SrLaSi₄N₇ in P6₃mc, No. 186 / r2SCAN meta-GGA / volume 12.6 Å3/atom
Rb₂CaCdCl₆ in Fm3̄m, No. 225 / r²SCAN+rVV10 / volume 29.0 Å3/atom
MoFe in R3̄m, No. 166 / r2SCAN meta-GGA / volume 13.5 Å3/atom
Hf₃NiZn₂Al₃ in P6̄2m, No. 189 / r2SCAN meta-GGA / volume 16.3 Å3/atom
Sc2S2Te in P-3m1 / DFT (PBEsol) / volume 22.1 Å3/atom
Mg₃Au₈ in C2/m, No. 12 / r2SCAN meta-GGA / volume 17.3 Å3/atom
MgHg₂Cd₂Te₅ in R3m, No. 160 / r2SCAN meta-GGA / volume 35.1 Å3/atom
LiMnN2 in I-42d / r2SCAN meta-GGA / volume 10.7 Å3/atom
Ba₈P₅H in I4̄, No. 82 / r²SCAN+rVV10 / volume 32.5 Å3/atom
C6H14S2Te in P-1 / r²SCAN+rVV10 / volume 10.6 Å3/atom
TaNi in Pm-3m / optB88-vdW / volume 14.5 Å3/atom
ScTaFe₂ in Fm3̄m, No. 225 / r2SCAN meta-GGA / volume 14.4 Å3/atom
BaCaBeSb₂ in Cmc2₁, No. 36, -1.6% biaxial strain parallel to (100) / r2SCAN meta-GGA / volume 29.5 Å3/atom
FrY(CO₃)₂ in C2/c, No. 15 / r2SCAN meta-GGA / volume 14.6 Å3/atom
Mg₂AgZn₃ in Fmmm, No. 69 / r2SCAN meta-GGA / volume 16.9 Å3/atom
GeO₂ (germanium(IV) oxide) in Ima2, No. 46 / DFT (PBEsol) / volume 19.2 Å3/atom [lab value: GeO2 (P42/mnm): volume 9.23 Å³/atom (diffraction)]
C₁₀H₆F₆N₂O₂ in P1̄, No. 2, external pressure of 6 GPa / r²SCAN+D4 (remark: doubtful: the cell isn't fully relaxed) / volume 8.1 Å3/atom [lab value: C10H6F6N2O2 (P-1) at ambient pressure: volume 10.64 Å³/atom (294 K, diffraction)]
NiSi (nickel monosilicide) in Pmmn, No. 59 / SCAN / volume 11.2 Å3/atom [lab value: NiSi (Pnma): volume 12.09 Å³/atom (diffraction)]
Sc4Ni2Sn5 in P2/m / r2SCAN meta-GGA / volume 20.6 Å3/atom
SrCd₃Br₈ in R3̄m, No. 166 / r²SCAN+rVV10 / volume 30.7 Å3/atom
NbV2Se6 in C2/m / r²SCAN+rVV10 / volume 21.9 Å3/atom
CoNi₄Cu₂ in C2/m, No. 12 / HSE06 hybrid DFT (remark: doubtful: the cell isn't fully relaxed) / volume 11.7 Å3/atom
Ga2AlNP2 in I-4m2, +1.5% uniaxial strain along [001] / r²SCAN+rVV10 / volume 17.0 Å3/atom
InPuF₆ in Fm3̄m, No. 225 / r2SCAN meta-GGA / volume 20.8 Å3/atom
Sr₂CaIn₂As₄ in C2/m, No. 12 / r²SCAN+rVV10 / volume 26.9 Å3/atom
NbNiSn in F4̄3m, No. 216 / MACE-MPA-0 (machine-learned potential) / volume 17.9 Å3/atom
Nb₂Ga₅Pd in C222, No. 21 / DFT (PBEsol) / volume 15.5 Å3/atom
Cd2SSe in R3m, +1.5% biaxial strain in the (0001) plane / MS1 / volume 27.9 Å3/atom
4H-stannic sulfide / r²SCAN+rVV10 / volume 23.1 Å3/atom
MgHgZnS₃ in P3m1, No. 156 / DFT-LDA / volume 21.6 Å3/atom
orthorhombic perovskite scandium chromite / HSE06 hybrid DFT (remark: not the ground state) / volume 9.9 Å3/atom
AgGe₂Te₃ in Immm, No. 71 / r²SCAN+rVV10 / volume 25.2 Å3/atom